Task: estimate the r²SCAN result for YMg₄Cu [Cmmm].
Answer: average volume per atom 21.9 Å³ per atom

Task: estimate the r²SCAN result for SmTaN₂ [P6₃/mmc].
Answer: average volume per atom 12.6 Å³ per atom

Q: What does r²SCAN give for Pt₇Ga₃ [C2/m]?
A: The average volume per atom is 15.0 Å³ per atom.

Q: What does r²SCAN give for Ag₂CdZn₃Ga₂S₈ [P1]?
A: The average volume per atom is 21.2 Å³ per atom.

Task: estimate the optB88-vdW result for TiS₃ [P2₁/m].
Answer: average volume per atom 18.8 Å³ per atom
When it is measured, the volume is 18.12 Å³/atom (293 K, diffraction).

Q: What does r²SCAN+rVV10 give for RhMo₂Te₄ [P6₃/mmc]?
A: The average volume per atom is 24.4 Å³ per atom.

Q: What does r²SCAN give for BaPdSi2 [Cmcm]?
A: The average volume per atom is 22.1 Å³ per atom.

Task: estimate the r²SCAN+D3(BJ)-ATM result for C₈H₆N₂O₂Se₄ [P1̄].
Answer: average volume per atom 13.2 Å³ per atom

Q: What does r²SCAN give for Na3CdOF3 [P4/mmm]?
A: The average volume per atom is 12.3 Å³ per atom.

Q: What does r²SCAN+U give for MgMnScO₄ [P2₁2₁2₁]?
A: The average volume per atom is 11.3 Å³ per atom.

Q: What does r²SCAN give for BaCo₂P₂ [I4/mmm]?
A: The average volume per atom is 17.9 Å³ per atom.

Task: estimate the PBEsol result for CaGe₄O₉ [C2] (+0.5% biaxial strain in the (010) plane).
Answer: average volume per atom 12.1 Å³ per atom

Q: What does r²SCAN+SOC give for HgF₂ [Pnma]?
A: The average volume per atom is 12.9 Å³ per atom.
Measurements on HgF2 (Fm-3m) find a volume of 14.17 Å³/atom (diffraction).

Q: What does r²SCAN+rVV10 give for LuAg₃Cl₆ [R3̄]?
A: The average volume per atom is 24.0 Å³ per atom.

Q: What does r²SCAN give for Sc8Ge3SbTe4 [R-3m]?
A: The average volume per atom is 23.9 Å³ per atom.

Task: estimate the r²SCAN result for ZrNb₂C₂ [Immm].
Answer: average volume per atom 14.2 Å³ per atom